Q: What does r2SCAN+U, at the ground state's structure give for Li4Sr4Ga3AlN8 (P1)?
A: The estimated depth of the Ce³⁺ 5d level below the conduction band edge is 0.49 eV.

Q: What does DFT (LDA) give for Sn2GeSi (P-6m2)?
A: The lowest optical phonon frequency at Γ (imaginary shown as negative) is 38.69 cm⁻¹.

Task: estimate the DFT (LDA) result for L21 AuAgZn2.
Answer: formation energy per atom -0.17 eV/atom

Q: What does rev-vdW-DF2 give for BaCuSi (P6_3/mmc)?
A: The net spin moment is 0.00 μ_B/atom.

Task: estimate the DFT (r2SCAN) result for Sr2PtCu2 (Immm).
Answer: g(E_F) 0.49 per eV per atom

Task: estimate the r2SCAN+rVV10 result for Cs3GeTe3 (C2/c).
Answer: cell volume per atom 43.5 Å³ per atom
In the lab, it shows a volume of 43.44 Å³/atom (diffraction).

Q: What does r2SCAN+rVV10 give for BaCaLa2Te4 (P2/m)?
A: The average Ba Bader charge is 1.27 e, the average Ca Bader charge is 1.46 e, the average La Bader charge is 1.57 e and the average Te Bader charge is -1.47 e.

Task: estimate the DFT (r2SCAN) result for TiAuIn (F-43m).
Answer: Pugh's ductility index (B/G) 2.51, longitudinal elastic wave velocity (v_l) 4.34 km s⁻¹, S-wave velocity V_S 2.21 km s⁻¹, average acoustic velocity 2.48 km s⁻¹, Θ_D 269 K and amorphous limit of the lattice thermal conductivity 0.65 W/m·K

Task: estimate the DFT (LDA) result for TaCuZn2 (P4/mmm).
Answer: calculated E_gap 0.00 eV

Task: estimate the PET-OMAD-S (machine-learned potential) result for InAl2As2Sb (Cm) (on the lattice of InAl2P2Sb).
Answer: Voigt–Reuss–Hill shear modulus 27.91 GPa, Young's modulus (Voigt–Reuss–Hill average) 74.96 GPa, ν_VRH 0.343, polycrystalline longitudinal sound velocity 4.846 km s⁻¹, isotropic aggregate V_S 2.371 km s⁻¹ and Debye temperature from elastic constants 272.8 K

Q: What does DFT (r2SCAN) give for Ag4BiSb (F-43m)?
A: The nearest-neighbour Ag–Ag distance is 2.82 Å, the minimum silver–bismuth bond distance d_min is 3.31 Å and the minimum silver–antimony bond distance d_min is 3.31 Å.

Task: estimate the r2SCAN+rVV10 result for Sn0.29In0.28Zn0.25Ga0.18Ox glass (remark: a learned potential made the glass; this method failed its lab check; its conductivities tend to be low).
Answer: AF thermal conductivity at 600 K 0.905 W/m·K